r²SCAN+rVV10 run on Cs6H5Br (C2/m) finished: average volume per atom = 34 Å^3/atom
r²SCAN+rVV10 run on LiLa3Y3Al3Se14 (P3) finished: average volume per atom = 24 Å^3/atom
r2SCAN meta-GGA run on Tl3NpBr2F6 (P-3m1) finished: average volume per atom = 24 Å^3/atom
HSE06 hybrid DFT run on RhNa2O2F (P-3m1) finished: average volume per atom = 11 Å^3/atom
r²SCAN+rVV10 run on ZnxPb1−xTe (x = 0.857) (F-43m), statistically disordered mixed crystal (remark: The cell didn't keep the structure that is given, since its atoms moved up to 1.4 Å from their sites, so its values are those of a distorted form) finished: average volume per atom = 30 Å^3/atom
r²SCAN+rVV10 run on CoS6F2 (P-1) finished: average volume per atom = 18 Å^3/atom
DFT-LDA run on TlCsO2 (R-3m), -1.5% (0001) biaxial strain finished: average volume per atom = 17 Å^3/atom
r²SCANh+SOC run on Cd2AgCuBa2S5 (Cm), +1.5% (001) biaxial strain finished: average volume per atom = 24 Å^3/atom
r2SCAN meta-GGA run on GaIr4Ta3 (P2/m) finished: average volume per atom = 15 Å^3/atom
r²SCAN+D3(BJ) run on GaAlSe3 (Cmc21), +1.2% biaxial strain in the (010) plane finished: average volume per atom = 23 Å^3/atom
CHGNet 0.3.0 (machine-learned potential) run on TaMoAuAl5 (Pmm2) (remark: doubtful: it relaxed to a cell whose proportions differ from the given one's by over 8%) finished: average volume per atom = 16 Å^3/atom
r²SCAN+rVV10 run on Ga2ScBr5 (C2/c) finished: average volume per atom = 29 Å^3/atom
r²SCANh run on AgLaO2 (R-3m) finished: average volume per atom = 16 Å^3/atom
rVV10 run on MnS2 (R-3m) finished: average volume per atom = 19 Å^3/atom; vs measured: MnS2 (Pa-3): volume 18.76 Å³/atom (diffraction)
r2SCAN meta-GGA run on Cs3PS3 (R3m), ε_[1-100] = +0.75%, uniaxial finished: average volume per atom = 35 Å^3/atom
r2SCAN meta-GGA run on Cu6Cr3RhMo4O24 (R-3) finished: average volume per atom = 10 Å^3/atom